DFT results

With rev-vdW-DF2, we obtain for the (001) surface of Au₅Ag₆Cu intermetallic (#71) (6.0 Å thick) a theoretical band-gap energy of 0.0 eV.
Calculations on B4 Ba5 F2 O12 Zn2 (#15) with HSE06 yield a theoretical band-gap energy of 5.5 eV.
Calculations on Ni₃Co intermetallic (#221) (same cell size and shape as Ni₃Sn) with HISS yield a theoretical band-gap energy of 0.0 eV.
Calculations on inverse spinel CoGa₂O₄ (#74) with BLYP yield a theoretical band-gap energy of 0.0 eV. Measurements on CoGa2O4 (spinel, Fd-3m) find a band gap of 3.55 eV.
Calculations on BaYBi intermetallic (#139) with HSE12s yield a theoretical band-gap energy of 0.0 eV.
With PBE0, we obtain for alpha-ZrW₂O₈ a theoretical band-gap energy of 6.0 eV. Experimentally, it has a band gap of 4.0 eV (powder).
With r2SCAN, we obtain for Pr2AuP2O (C2/m) (remark: 4f levels left out) a theoretical band-gap energy of 0.0 eV.
Calculations on SrB6 (Pm-3m) (on the r2SCAN structure) with PBEsol-1/2 yield a theoretical band-gap energy of 1.2 eV. In experiments on SrB6 (Pm-3m), the band gap is 1.0 eV (cubic hexaboride (CaB6 type), 20 K, ARPES).
Calculations on the copper magnesium zinc oxide CuMg₆ZnO₈ (#123) with r2SCAN+U yield a theoretical band-gap energy of 0.5 eV.
With HSE06, we obtain for C1 In1 O1 Sc1 (#166) a theoretical band-gap energy of 0.6 eV.
Calculations on the molybdenum tungsten sulfide Mo₃WS₁₂ (#1) with HSE06 (remark: doubtful: it relaxed to a cell whose proportions differ from the given one's by over 8%) yield a theoretical band-gap energy of 1.9 eV.
With HSE06, we obtain for Ti-umbite (K₂TiSi₃O₉·H₂O) a theoretical band-gap energy of 5.4 eV.
With HSE06, we obtain for KHC₂O₄ (#14) a theoretical band-gap energy of 4.7 eV.
With HSE06, we obtain for Li1 O5 Si1 Ta1 (#15) a theoretical band-gap energy of 5.5 eV.
With HSE06, we obtain for GeSn3 (Cmme) a theoretical band-gap energy of 0.0 eV.
Calculations on the calcium cobalt aluminum oxide Ca₂CoAlO₅ (#1) with HSE06 yield a theoretical band-gap energy of 2.0 eV.
With HSE06, we obtain for K2LiAgTe2 (Ibam) a theoretical band-gap energy of 2.4 eV.
Calculations on smithsonite (ZnCO₃) (#167) (biaxial ε_∥ = -1%, (112̄0) plane) with PBE0 yield a theoretical band-gap energy of 6.6 eV.
With HSE06, we obtain for Ba₃Bi₄ intermetallic (#63) a theoretical band-gap energy of 0.0 eV.
Calculations on Fe3ZnC (Pm-3m) with HSE06 yield a theoretical band-gap energy of 0.0 eV.
With an optimally tuned hybrid with spin-orbit coupling, we obtain for the hafnium zirconium iodide HfZrI₈ (#5) a theoretical band-gap energy of 3.6 eV.
With TPSSh, we obtain for Cd1 S3 Te2 Zn4 (#44) a theoretical band-gap energy of 1.4 eV.
Calculations on Hg1 K2 Se4 Si1 (#121) (under uniaxial strain of +2.4% in the [001] direction, other dimensions fixed) with HSE06 yield a theoretical band-gap energy of 2.5 eV.
With HSE06, we obtain for NbPd₂ intermetallic (#71) (biaxial ε_∥ = +1.2%, (001) plane) a theoretical band-gap energy of 0.0 eV.